First-principles data

| formula | space group | case | functional | remark | result | measured |
|---|---|---|---|---|---|---|
| C15 LuRh2 | Fd-3m | - | PET-OMAD-S (machine-learned potential) | - | cell volume per atom 17 Å^3/atom | volume 17.04 Å³/atom (diffraction) |
| CaF2-type PtGa₂ | - | at the lattice parameters of AuGa₂ | DFT-PBEsol | - | electron mean free path (EMFP) at 300 K 5.599 nm | - |
| tetragonal TcNi₆Ga | P4/mmm, No. 123 | - | DFT-r2SCAN | - | largest local moment 0.95 Bohr magnetons; magnetisation μ_0M 0.27 T; magnitude of the spin polarisation P at the Fermi energy 40 %; energy by which FM order is favored over the best competing order 23 meV per magnetic atom | - |
| trigonal ordered Mg₀.₅Cd₀.₅Se | P3m1, No. 156 | at the lattice parameters of MgZnSe₂ | DFT-PBEsol | - | computed E_gap 1.6 eV | - |
| DyFeGe2 | P21/m | - | PBEsol+DMFT at 600 K with a fixed double counting, paramagnetic | 4f levels left out; 4f moments left out | energy gap from paramagnetic DMFT 0.0 eV; m*/m_band (DMFT) 1.4; DMFT-calculated electronic heat capacity coefficient per f.u. 6.9 mJ/(mol K²); instantaneous on-site magnetic moment m_inst (DMFT) 1.79 Bohr magnetons; long-time local moment from DMFT 0.5 Bohr magnetons | - |
| Li2O | Fm-3m | - | DFT-PBEsol | - | average lattice thermal conductivity at 300 K 21.23 W m-1 K-1; direction-averaged lattice contribution to the thermal conductivity at 300 K with every element isotopically pure 21.95 W m-1 K-1 | - |
| monoclinic Cu₂ZnB₂S₅ | P2₁, No. 4 | - | DFT-r2SCAN | - | mass density 3.96 g/cm³; ΔE vs. competing phases 56 meV atom⁻¹; cohesive energy 4.14 eV/atom | - |
| LiIrPtGa | F-43m | - | DFT-PBEsol | - | electron-phonon resistivity at 300 K 3 micro-ohm cm | - |